DFT results

a hybrid's calculation of manganese's light (HSE06 ΔSCF on r2SCAN+U's structure, scaled to measurement) run on MgB3O3(OH)5·5H2O [P-1] finished: photon energy of Mn(II) emission = 1.51 eV